{"compound": "Cs3 O3 Sb1(1 1 0) slab", "space_group": "P2_13, #198", "system": "top layer O, then CsO2, from the bulk band edges", "method": "HSE", "surface electron affinity [eV]": 0.25}
{"compound": "Ca2 Mn1 O4", "space_group": "Cmce, #64", "method": "r2SCAN+U and HSE06", "strongest infrared line [cm-1]": 412, "strongest infrared line's intensity [km/mol]": 1717, "total infrared intensity [km/mol]": 8978, "highest polar longitudinal frequency [cm-1]": 826}
{"compound": "rhombohedral perovskite LaAlO3", "system": "nearest-neighbor v_Al–H_i pair", "method": "HSE", "remark": "the host may rearrange around v_Al–H_i(+1); a level of v_Al–H_i may be missing", "binding energy (positive if they attract) (v_Al(0) + H_i(+1) → v_Al–H_i(+1)) [eV]": 1.84}
{"compound": "Zr5Al2Te2", "space_group": "Cmce", "method": "r²SCAN", "states at the Fermi level per eV per atom of its element (Zr 4d)": 0.65, "states at the Fermi level per eV per atom of its element (Al 3p)": 0.072, "states at the Fermi level per eV per atom of its element (Te 5s)": 0.005, "states at the Fermi level per eV per atom of its element (Te 5p)": 0.082}
{"compound": "amorphous Ge32Sb32Se36", "method": "r2SCAN+rVV10", "remark": "a learned potential made the glass; this method failed its lab check; its conductivities tend to be low", "Allen-Feldman thermal conductivity (100 K) [W/(m K)]": 0.158, "Allen-Feldman thermal conductivity (150 K) [W/(m K)]": 0.166, "Allen-Feldman thermal conductivity (200 K) [W/(m K)]": 0.170, "Allen-Feldman thermal conductivity (250 K) [W/(m K)]": 0.171, "Allen-Feldman thermal conductivity (400 K) [W/(m K)]": 0.173, "Allen-Feldman thermal conductivity (500 K) [W/(m K)]": 0.174}
{"compound": "P212121 BaSiO3(001) on P21/m HfSe3(001)", "method": "r2SCAN+rVV10 with HSE06 band edges", "valence offset (film less substrate) [eV]": -1.02, "conduction offset (film less substrate) [eV]": 4.61}
{"compound": "B1 Co1 Sc1", "space_group": "Pnma, #62", "method": "r²SCAN", "formation energy [eV/atom]": -0.46}
{"compound": "C6 Ti1", "space_group": "P6/mmm, #191", "system": "double counting: fixed, bands: r2scan, kelvin: 600", "method": "r2SCAN+DMFT at 600 K with a fixed double counting", "magnetic ions' share of the states at the poorer edge of the gap by DMFT, taken as 0 if there is no gap or a wide band sets it [%]": 0.00}
{"compound": "Cd1 Np1 O6 Ra2", "space_group": "Fm-3m, #225", "method": "r2SCAN+U", "mean Bader basin volume (Ra) [Å³]": 26.6, "mean Bader basin volume (Cd) [Å³]": 13.7, "mean Bader basin volume (Np) [Å³]": 13.4, "mean Bader basin volume (O) [Å³]": 14.0}
{"compound": "Cd1 Ga2 O6 Sn1(0 0 1) slab", "space_group": "C2/c, #15", "system": "5.5-Å-thick slab", "method": "MACE-MPA-0 (machine-learned potential)", "surface energy [J/m2]": 0.66}
{"compound": "RuAl(110)–Al2O3(100) (β-gallia type) interface", "method": "r2SCAN+rVV10", "spacing [Å]": 2.57}
{"compound": "C6H4N8O3", "space_group": "C2/c", "method": "r2SCAN+rVV10 shifted to the HSE06 gap", "refractive index at 589 nm (at 52° from c)": 1.51, "refractive index at 589 nm (at 36° from a)": 1.94, "refractive index at 589 nm (along b)": 2.11}
{"compound": "Mn1 O9 Sr3 Ta2", "space_group": "P-3m1, #164", "method": "r2SCAN+U", "magnetic moment [μB/atom]": 0.00}
{"compound": "O8 Si1 Sn1 Zn4", "space_group": "F-43m, #216", "method": "GGA-PBEsol", "lowest optical phonon at the zone centre (negative if imaginary) [cm⁻¹]": 78.58, "mean electronic relative permittivity": 4.622, "mean lattice thermal conductivity at 300 K [W/(m K)]": 3.805, "mean lattice thermal conductivity at 300 K with a single isotope of each element [W/(m K)]": 3.836, "long-wavelength refractive index (mean over directions)": 2.150, "birefringence (extraordinary less ordinary index)": 0.000}
{"compound": "Y2Cu4SnGe3", "space_group": "P-4m2", "method": "r²SCAN", "unscreened plasma energy of free electrons [eV]": 4.53, "least unscreened plasma energy over polarisations [eV]": 3.32, "lowest plasmon [eV]": 15.06, "sunlight absorbed by an opaque piece [%]": 43, "daylight through a 10 nm film [%]": 21, "width of hyperbolic range [eV]": 0.00}
{"compound": "Sr2ScTaO6", "space_group": "P21/c", "system": "N on O's site, site 4e at 0.32 0.23 0.03, in the growth that favours it most", "method": "r2SCAN with HSE06 band edges", "remark": "further charges may be stable", "formation energy with Fermi level in mid gap [eV]": 1.48}
{"compound": "Au2 Ga1 Mg7", "space_group": "P3m1, #156", "method": "r²SCAN", "bulk modulus [GPa]": 57}
{"compound": "Cu1 Rh8", "space_group": "I4/mmm, #139", "method": "r²SCAN", "bulk modulus [GPa]": 263}
{"compound": "As2 O9 Zr2", "space_group": "Cmce, #64", "method": "r²SCAN", "energy above hull [meV/atom]": 8, "cohesive energy [eV/atom]": 5.74, "density [g/cm³]": 4.22}
{"compound": "Al1 Ga1 S1 Te1", "space_group": "P3m1, #156", "system": "(0001) plane strained biaxially by -1.6%", "method": "LDA", "energy relative to the unstrained cell [meV/atom]": 4.431, "mean in-plane stress, positive in tension [GPa]": -1.785}
{"compound": "Au2 Pt1 Sr2", "space_group": "C2/m, #12", "method": "r²SCAN", "states at the Fermi level per eV per atom of its element (Sr 4d)": 0.29, "states at the Fermi level per eV per atom of its element (Pt 5d)": 0.20, "states at the Fermi level per eV per atom of its element (Au 5d)": 0.055}
{"compound": "Ge4 In1 La4 Sn1", "space_group": "P4/m, #83", "method": "GGA-PBEsol", "volume [Å³/atom]": 25.4}
{"compound": "Na3Yb2CrO6", "space_group": "C2/m", "method": "r2SCAN+U", "theoretical band gap [eV]": 0.81}
{"compound": "α-FeSO4", "system": "at T = 600 K", "method": "r2SCAN+U", "lattice thermal conductivity [W/(m K)]": 2.8, "isotopically pure lattice thermal conductivity [W/(m K)]": 2.9, "lattice thermal conductivity in 100 nm grains [W/(m K)]": 2.5, "lattice thermal diffusivity [mm²/s]": 0.93, "isochoric heat capacity [MJ/(m³ K)]": 3.06, "heat capacity weighted anharmonic linewidth percent of frequency": 4.5}
{"compound": "CrPt3", "space_group": "I4/mmm", "method": "HSE", "density of states within about 0.4 eV of the Fermi level [states/eV per atom]": 0.707, "largest spin moment on one atom [μB]": 3.353, "lab value": "CrPt3 (Pm-3m): ordered moment = 2.88 μB (for Cr, polarized neutron diffraction)"}
{"compound": "K2HgCdF6", "space_group": "P21/c", "method": "r²SCAN", "electrons per atom (filled shells, F 2p)": 5.8, "band centre from the valence band top (filled shells, F 2p) [eV]": -2.29}
{"compound": "Cl12 Mn5 Sn1", "space_group": "C2/m, #12", "method": "HSE", "theoretical band gap [eV]": 4.04}
{"compound": "Ba1 S1", "space_group": "P6_3/mmc, #194", "method": "WC", "remark": "doubtful: it includes the strain energy of another functional's geometry", "formation energy [eV/atom]": -2.09, "lab value": "Ba1 S1 (Fm-3m): formation enthalpy = -459 kJ/mol (298 K, thermochemical tables)"}
{"compound": "YScIrO6", "space_group": "P-31c", "method": "r²SCAN", "bulk over shear modulus": 2.27, "longitudinal sound speed [km/s]": 6.31, "transverse sound speed [km/s]": 3.32, "mean sound speed [km/s]": 3.72, "Debye temperature [K]": 474, "minimum lattice thermal conductivity [W/(m K)]": 1.3}
{"compound": "Cl4 Cs2 F2 Te1", "space_group": "I4/mmm, #139", "method": "HSE", "theoretical least direct gap [eV]": 3.78, "theoretical band gap with spin-orbit coupling [eV]": 3.31, "theoretical least direct gap with spin-orbit coupling [eV]": 3.66}
{"compound": "F2 O1", "space_group": "Pnma, #62", "method": "r2SCAN with spin–orbit coupling", "valence spin splitting [meV]": 0.00, "valence spin splitting coefficient α [eV Å]": 0.00, "conduction spin splitting [meV]": 0.00, "conduction spin splitting coefficient α [eV Å]": 0.00}
{"compound": "F4 La1 Lu3 Te4", "space_group": "Imm2, #44", "method": "r2SCAN+D3(BJ)-ATM", "hole mass (harmonic mean over directions) [m_e]": 0.432}